Computed values

formula & space group & case & functional & remark & calculated energy band gap [eV] & experimental value \\
\hline
Zr8Co2N & C2/m & -1.2% uniaxial strain along [010] & r2SCAN & - & 0.00 & - \\
Ga3O5Rb & Pna21 & - & HSE06 & - & 3.98 & - \\
DyPrRb2Te4 & P2/m & - & r²SCAN+rVV10 & 4f levels left out & 1.53 & - \\
rock-salt BrNa & - & - & PBEsol & - & 4.06 & band gap = 7.5 eV (rock-salt, approximate) \\
CCuNS & Pbca & - & vdW-DF-cx & - & 2.32 & CCuNS (beta, hexagonal (rhombohedral), R3m): band gap = 3.6 eV (powder, UV-visible absorption) \\
Ca3Co4Ga2(010) slab & C2/m & film thickness 6.1 Å & PBEsol & - & 0.00 & - \\
CuTaTe2 & P21/m & - & r2SCAN & - & 0.00 & - \\
L21 CuNi2Sb & - & - & HSE06 & - & 0.00 & - \\
Bi2Se5Si & P-1 & - & r²SCAN+rVV10 & - & 1.56 & - \\
AgCuHgS4Si & I-4 & - & r2SCAN & - & 0.62 & - \\
La2Dy2Ge2O & I4/mmm & - & HSE06 & - & 0.00 & - \\
Sr2Pd2Ga & C2/c & - & HSE06 & - & 0.00 & - \\
Fe2InNi2 & R-3m & - & HSE12s & - & 0.00 & - \\
BaGeF & R-3m & - & vdW-DF3-opt2 & - & 0.00 & - \\
AlFe2Mn & P4/mmm & at the lattice parameters of MnFe2Ga & r2SCAN & - & 0.00 & - \\
BLaMoO6 & P21 & - & HSE06 & - & 5.11 & - \\
AsNaRb2 & P63/mmc & - & PBEsol & doubtful: the gap is so narrow that the bands may be crossed or inverted & 0.13 & - \\
MnGe & P6/mmm & (10-10) surface, 15.9 Å film & HISS & - & 0.00 & bulk MnGe (P213): band gap = 0 eV (a metal, no gap) \\
Ag2O4SiZn & I-4 & - & PBEsol & - & 0.28 & - \\
K3LuP2 & Ibam & - & HSE06 & - & 1.78 & - \\
NiPSe3 & C2/m & +2.4% (001) biaxial strain & HSE12s & not the ground state & 2.09 & unstrained NiPSe3 (C2/m): optical gap = 1.2 eV \\
AgSbF6 & Fm-3m & - & r2SCAN & doubtful & 1.93 & - \\
C8H32N4O16P4 & I-4 & at 4 GPa & DD-r²SCANH & - & 10.17 & - \\
CsF6KTe & P312 & under +2.4% shear between [0001] and [11-20] & HSE06 & - & 5.38 & - \\